Computed values

r2SCAN meta-GGA predicts that RhPtIn4 in P4/mmm, #123 has a dNN(Rh–In) of 2.74 angstrom and a dNN(Pt–In) of 2.77 angstrom. r²SCAN+rVV10 gives Cs4GeCl6 in R-3c, #167 a me* in the ab plane of 1.1 m_0 and a me*[001] of 1.3 m_0. r2SCAN meta-GGA predicts that Y4AsS3 in Pm-3m, #221 (remark: metallic, and in good metals electrons carry most of the heat) has a K/μ of 1.69, a longitudinal acoustic velocity of 5.83 km s⁻¹, a transverse elastic wave velocity vt of 3.35 km s⁻¹, an average speed of sound of 3.72 km s⁻¹, a TD of 395 K and a minimum lattice thermal conductivity κ_min of 0.89 W m-1 K-1. r2SCAN meta-GGA predicts that K2UTiO6 in Fm-3m, #225 has an average QTAIM charge of K of 0.84 e, an average QTAIM charge of U of 2.97 e, an average QTAIM charge of Ti of 2.37 e and an average QTAIM charge of O of -1.17 e. r2SCAN meta-GGA predicts that ZnMoO4 in P21/c (-1.5% biaxial strain in the (001) plane) has a volume of 25.8 A^3/atom. When unstrained ZnMoO4 (P-1) is measured, the volume is 14.27 Å³/atom (diffraction). r2SCAN meta-GGA gives the Mössbauer signal from 237Np nuclei in Na2PbNpBr8 in P2/m, #10 a δIS (Np, rel. to NpAl2) of -1 mm/s. HSE06 with spin–orbit coupling gives p-type carriers in Pb2SiO4 (lead orthosilicate) in P-1, #2 a thermopower S with 1e+18 carriers/cm³ at room temperature of 576 μV/K, a thermopower S with 1e+19 carriers/cm³ at room temperature of 379 μV/K, a thermopower S with 1e+20 carriers/cm³ at room temperature of 194 μV/K and a thermopower S with 1e+21 carriers/cm³ at room temperature of 67 μV/K. r2SCAN meta-GGA gives Li4Pr3Ge4 in Immm a phonon cutoff energy of 55 meV.